According to r2SCAN, BeAlH5 in P21 has an average electron effective mass of 1.40 mₑ. At the HSE06 level, B₇N₄P₃ in I4̄m2, tetragonal (+3% uniaxial strain along [100]) shows a lattice constant c of 27.79 Å, a density ρ of 3.247 g cm⁻³, a mean distance to the closest neighbouring atom of 1.724 Å, a shortest B–neighbor distance in the first coordination shell of 1.642 Å, a longest center-to-vertex distance in the B coordination polyhedron of 1.867 Å and a strain averaged over the two transverse directions of -0.417 %. According to SevenNet-0 (machine-learned potential), Fe2CoSn3 in Cmmm has a heat of formation of -0.08 eV per atom. According to r²SCAN + spin-orbit coupling, negative charge carriers (e⁻) in PbZnF₆ in R3̄, rhombohedral has an absolute Seebeck coefficient S(T = 600 K) at doping level N = 1e+18 cm⁻³ of -530 uV/K, an absolute Seebeck coefficient S(T = 600 K) at doping level N = 1e+19 cm⁻³ of -334 uV/K, an absolute Seebeck coefficient S(T = 600 K) at doping level N = 1e+20 cm⁻³ of -152 uV/K and an absolute Seebeck coefficient S(T = 600 K) at doping level N = 1e+21 cm⁻³ of -43 uV/K. According to PBEsol, Rb₄KH₅ in R3̄m, rhombohedral (-1% biaxial strain in the (0001) plane) has a frequency of the lowest Γ-point optical mode (negative values denote imaginary frequencies) of 34.10 cm⁻¹, a relative permittivity ε_r (electronic contribution, averaged over directions) of 2.957, a directionally averaged long-wavelength refractive index of 1.720 and a refractive index difference n_e − n_o of 0.003. According to r²SCAN+U+rVV10, the (011) facet of C₄H₈K₂N₄NiO₁₀ in P2₁/c, monoclinic (top layer 2 H, then H) has a filled surface-state level above E_v of 0.47 eV, an onset of empty surface states below the bulk CB edge of 0.16 eV and a half the trace of the surface stress tensor (tensile positive) of 0.1 N/m. At the HSE12s level, the (101) surface of NiFe in I41/amd (12.5 Å film) shows a net spin moment of 2.06 μ_B/atom. At the r2SCAN level, a neutral O-site vacancy in Cd₂BeO₃ in Cmc2₁, orthorhombic (O-rich) shows an E_form of 3.06 eV. According to r²SCAN+rVV10 with HSE06 band edges, a rhombohedral Te₄O₉(0001)/hexagonal MoTe₂(0001) junction has a hole barrier from Te₄O₉ into MoTe₂ of -2.29 eV and an electron barrier from MoTe₂ into Te₄O₉ of 0.123 eV. According to PBEsol, CsHS (cesium hydrosulfide) in P2₁/m, monoclinic has a relative permittivity ε_r (electronic contribution, averaged over directions) of 2.985 and a directionally averaged long-wavelength refractive index of 1.728. According to r²SCAN+U, BiNiSbO₆ in P4₂nm, tetragonal has a critical temperature for antiferromagnetic order of 2.8 K, a magnetic transition temperature (MFA) of 33 K and a Curie–Weiss θ of -25 K. According to r2SCAN, CN in Pnnm, orthorhombic (-0.5% uniaxial strain along [010]) has a calculated smallest direct gap of 4.973 eV. According to r²SCAN+rVV10, C18H14ClF3O2 in P21 has an electron mass parallel to the a-axis of 1.5 mₑ and an electron effective mass m_e* along the b direction of 2.6 mₑ. According to r2SCAN, RhV4S8 in P-1 has a cell volume per atom of 17.0 A^3/atom. At the r²SCAN+rVV10 with the gap of HSE06, with independent particles level, MgSnSb2 in I-42d shows a 193 nm k value of the film of 2.30 and a 193 nm refractive index (RI) of the film of 1.04. At the r2SCAN level, TaCrPt₂ in P4/mmm, tetragonal shows an orbital-resolved DOS at E_F for Ta 5d (eV⁻¹ per Ta atom) of 0.99, an orbital-resolved DOS at E_F for Cr 3d (eV⁻¹ per Cr atom) of 1.47 and an orbital-resolved DOS at E_F for Pt 5d (eV⁻¹ per Pt atom) of 0.43. At the r2SCAN level, Sc₂TiAlN in P4/mmm, tetragonal shows a rigidity modulus of 90.1 GPa, an elastic modulus of 218 GPa, a ν of 0.21, a density ρ of 3.71 g cm⁻³, a K of 125 GPa and an elastic anisotropy index Aᵁ of 0.07. According to AM05, ThOSe (thorium oxyselenide) in P4/nmm, tetragonal has a cell volume per atom of 18.6 A^3/atom. Experimentally, ThOSe (P4/nmm) has a volume of 18.88 Å³/atom (100 K, diffraction). At the r²SCAN+rVV10 level, ZrCoGa₂ in Cmcm, orthorhombic shows a heat of formation of -0.54 eV per atom. According to r2SCAN, Y₂MgCu₃Ga₄ in P4̄m2, tetragonal has a cell volume per atom of 17.7 A^3/atom. According to GAM, Cd2SiTe4 in I-42m has a static dielectric constant κ of 12.5. According to r²SCAN+rVV10, La₂SnTe in C2/c, monoclinic has a cell volume per atom of 34.9 A^3/atom. At the r²SCAN+rVV10 level, the (100) surface of RbBaTaS4 in Pnma (ending in Rb over 2 S, S, Ta and BaS, from the bulk band edges) shows a VBM depth below vacuum of 5.59 eV. At the r²SCAN and r²SCAN+rVV10 level, CuGaSnSe₄ in I4̄, tetragonal shows an optical permittivity ε_opt of 9.17, an ionic contribution to the dielectric constant of 2.55, an optical index n of 3.03, a refractive index anisotropy (Δn) of 0.045, a sub-gap reflectivity R of 0.254 and a high-frequency polarizability α_∞ of 30.0 Å³ per formula unit.